Ba2 Hf1 O6 Zr1 [Fm-3m, cubic], -3% biaxial strain in the (001) plane by PBEsol (remark: without LO-TO splitting) => maximum zone-center phonon frequency (no LO-TO splitting) 893 cm^-1
Al5 As1 Sb4 [I-4, tetragonal] by PBEsol (remark: without LO-TO splitting) => maximum zone-center phonon frequency (no LO-TO splitting) 327 cm^-1
Ge1 La1 Pt3 [P4mm, tetragonal] by HSE06 (remark: without LO-TO splitting) => maximum zone-center phonon frequency (no LO-TO splitting) 285 cm^-1
α-Zn<sub>2</sub>V<sub>2</sub>O<sub>7</sub> [C2/c, monoclinic], +2% biaxial strain in the (001) plane by PBEsol (remark: without LO-TO splitting) => maximum zone-center phonon frequency (no LO-TO splitting) 955 cm^-1
Ba2 Ge1 Sn1 [Amm2, orthorhombic], +1.5% biaxial strain in the (001) plane by r²SCAN (remark: without LO-TO splitting) => maximum zone-center phonon frequency (no LO-TO splitting) 158 cm^-1
LaPt2Al2 [P4/mmm] by vdW-DF3-opt2 (remark: without LO-TO splitting) => maximum zone-center phonon frequency (no LO-TO splitting) 352 cm^-1
Cd1 Ge6 W3 Zn2 [Fmmm, orthorhombic] by PBEsol (remark: without LO-TO splitting) => maximum zone-center phonon frequency (no LO-TO splitting) 232 cm^-1
Lu5 O12 Ru2 [C2/m, monoclinic] by r²SCAN (remark: without LO-TO splitting) => maximum zone-center phonon frequency (no LO-TO splitting) 834 cm^-1
W2Ti2S7Se [P3m1], +3% biaxial strain in the (0001) plane by r2SCAN+D3(BJ) (remark: without LO-TO splitting) => maximum zone-center phonon frequency (no LO-TO splitting) 416 cm^-1
GeSi2S6 [C2/c] by r²SCAN (remark: without LO-TO splitting) => maximum zone-center phonon frequency (no LO-TO splitting) 569 cm^-1
Pd5Mn [Cmmm] by r²SCAN (remark: without LO-TO splitting) => maximum zone-center phonon frequency (no LO-TO splitting) 214 cm^-1
Al1 Fe1 Hf1 Ir1 [F-43m, cubic] by r²SCAN (remark: without LO-TO splitting) => maximum zone-center phonon frequency (no LO-TO splitting) 297 cm^-1
Cu1 F6 Ge1 [P-1, triclinic] by r²SCAN (remark: without LO-TO splitting) => maximum zone-center phonon frequency (no LO-TO splitting) 658 cm^-1
Ba2AuSe [Pmmn] by r2SCAN+rVV10 (remark: without LO-TO splitting) => maximum zone-center phonon frequency (no LO-TO splitting) 124 cm^-1
wurtzite InAs [P6<sub>3</sub>mc, hexagonal], -1.6% uniaxial strain along [0001] by PBEsol (remark: without LO-TO splitting) => maximum zone-center phonon frequency (no LO-TO splitting) 212 cm^-1; vs measured: InAs (P63mc): highest zone-centre phonon 217.2 cm⁻¹ (nanostructure, 78 K, Raman scattering)
TeO2 [Fdd2] by PBEsol (remark: doubtful: it relaxed to a cell whose proportions differ from the given one's by over 8%; without LO-TO splitting) => maximum zone-center phonon frequency (no LO-TO splitting) 702 cm^-1; vs measured: TeO2 (alpha-TeO2 tetragonal, P41212): highest zone-centre phonon 784 cm⁻¹ (single crystal, polarized Raman)